First-principles data

We ran HSE06 on the calcium copper tin phosphide Ca3Cu2Sn2P4 (P-3m1, #164) and found that its computed minimum direct band gap is 0.94 eV, its computed Eg (with SOC) is 0.23 eV and its computed min. direct gap (incl. SOC) is 0.92 eV.

When K2PtAs2Se6 (P-3) is calculated with HSE06, the computed minimum direct band gap is 1.72 eV, the computed Eg (with SOC) is 1.32 eV and the computed min. direct gap (incl. SOC) is 1.74 eV.

We ran r²SCAN on the silver osmium fluoride Ag6OsF12 (R-3, #148) and found that its computed minimum direct band gap is 0.14 eV and its computed Eg (with SOC) is 0.08 eV.

We ran HSE06 on B2HfO6Ra (R-3c, #167) and found that its computed minimum direct band gap is 6.06 eV, its computed Eg (with SOC) is 6.06 eV and its computed min. direct gap (incl. SOC) is 6.06 eV.

When F4Te (P2_12_12_1, #19) is calculated with GW (G₀W₀@r²SCAN), the computed minimum direct band gap is 7.64 eV, the renormalisation factor Z at the valence-band maximum is 0.81, the QP renormalization factor Z_CBM is 0.84, the computed Eg (with SOC) is 7.48 eV and the computed min. direct gap (incl. SOC) is 7.48 eV.

We ran HSE06 on the nickel rhodium vanadium sulfide NiRhVS4 (Imma, #74) and found that its computed minimum direct band gap is 0.67 eV.

We ran GW (G₀W₀@r²SCAN) on hexagonal Li3Sb and found that its computed minimum direct band gap is 2.88 eV, its renormalisation factor Z at the valence-band maximum is 0.77, its QP renormalization factor Z_CBM is 0.79, its computed Eg (with SOC) is 1.29 eV and its computed min. direct gap (incl. SOC) is 2.68 eV. When it is measured, the band gap is 1.0 eV (hexagonal, n-type photocathode). When Li3Sb (Fm-3m) is measured, the smallest direct gap is 3.1 eV (film, optical).

We ran HSE06 on the barium bismuth oxide Ba2Bi2O7 (Imma, #74) and found that its computed minimum direct band gap is 1.69 eV, its computed Eg (with SOC) is 1.46 eV and its computed min. direct gap (incl. SOC) is 1.71 eV.

When CsBiO2 (C2/c) is calculated with HSE06, the computed minimum direct band gap is 3.35 eV.

We ran r²SCAN on the silver ruthenium oxide AgRuO3 (R-3, #148) and found that its computed minimum direct band gap is 0.60 eV.

We ran HSE06 on the rubidium gold oxide Rb7Au5O2 (Immm, #71) and found that its computed minimum direct band gap is 1.66 eV, its computed Eg (with SOC) is 1.49 eV and its computed min. direct gap (incl. SOC) is 1.55 eV.

We ran HSE06 on Ca3AsN (Pnma) and found that its computed minimum direct band gap is 1.70 eV and its computed Eg (with SOC) is 1.66 eV.

We ran HSE06 on Ca2O8P2Pd (C2/m, #12) and found that its computed minimum direct band gap is 3.68 eV and its computed Eg (with SOC) is 3.65 eV.

When LiScHf2S6 (P-31m) is calculated with HSE06, the computed minimum direct band gap is 2.83 eV and the computed Eg (with SOC) is 2.07 eV.

We ran HSE06 on C3Mn2O9 (P-1, #2) and found that its computed minimum direct band gap is 2.48 eV.

When Cl8KSbSr2 (P2/m, #10) is calculated with HSE06, the computed minimum direct band gap is 3.92 eV, the computed Eg (with SOC) is 3.79 eV and the computed min. direct gap (incl. SOC) is 3.79 eV.

When the thallium neodymium bismuth sulfide Tl2NdBiS4 (P2/m, #10) is calculated with HSE06 (remark: 4f levels left out), the computed minimum direct band gap is 1.74 eV.

When CuLi2S2Se2V (Pmm2, #25) is calculated with HSE06, the computed minimum direct band gap is 2.43 eV.

When K3MgNp2O9 (P-3m1) is calculated with HSE06, the computed minimum direct band gap is 2.20 eV.

When C9H8N2S (P4_3, #78) is calculated with HSE06, the computed minimum direct band gap is 3.58 eV and the computed Eg (with SOC) is 3.56 eV.

We ran r²SCANh on the lanthanum niobium oxide LaNb7O19 (P321, #150) and found that its computed minimum direct band gap is 3.65 eV, its computed Eg (with SOC) is 3.40 eV, its mass density is 5.38 g/cc and its formation energy ΔEcp relative to the most competing phases is -3 meV/atom.

When the calcium zinc phosphide CaZn2P2 (P-3m1, #164) is calculated with GW (G₀W₀@r²SCAN), the computed minimum direct band gap is 2.04 eV, the renormalisation factor Z at the valence-band maximum is 0.77, the QP renormalization factor Z_CBM is 0.79, the computed Eg (with SOC) is 1.76 eV and the computed min. direct gap (incl. SOC) is 2.03 eV.

We ran r²SCAN+rVV10 on C6H7NO6S2 (P-1, #2) and found that its computed minimum direct band gap is 4.17 eV.

When KBa2Al2F11 (I4/mmm) is calculated with HSE06, the computed minimum direct band gap is 9.56 eV and the computed Eg (with SOC) is 9.56 eV.